First-principles data

We ran r2SCAN on orthorhombic Ba₂Bi₃ (Immm, orthorhombic) and found that its average volume per atom is 39.4 Å3/atom. As measured, it has a volume of 38.43 Å³/atom (293 K, diffraction).
When orthorhombic V₂O₅ (Pmmn, orthorhombic) is calculated with r2SCAN, the average volume per atom is 12.5 Å3/atom. In experiments on V2O5 (Pmmn), the volume is 12.80 Å³/atom (292 K, diffraction).
When Cs2AgBiBr6 (Fm-3m) is calculated with HSE06, the average volume per atom is 37.2 Å3/atom.
We ran r2SCAN on AuAl5Si4 (Amm2) and found that its average volume per atom is 18.6 Å3/atom.
We ran r2SCAN on BaSr2In6O12 (P-6) and found that its average volume per atom is 13.7 Å3/atom.
We ran r2SCAN+rVV10 on commensurate CDW 1T-TaSe₂ (P-1, triclinic) and found that its average volume per atom is 22.4 Å3/atom. As measured, TaSe2 (P63/mmc) has a volume of 21.67 Å³/atom (diffraction).
When LiCrO2 (Cmcm) is calculated with rigid-ion Morse (force field) (remark: doubtful), the average volume per atom is 9.2 Å3/atom. As measured, LiCrO2 (R-3m) has a volume of 8.76 Å³/atom (diffraction).
When tetragonal TaTi₃Ge₂ (I4mm, tetragonal) is calculated with r2SCAN+D3(BJ)-ATM, the average volume per atom is 16.0 Å3/atom.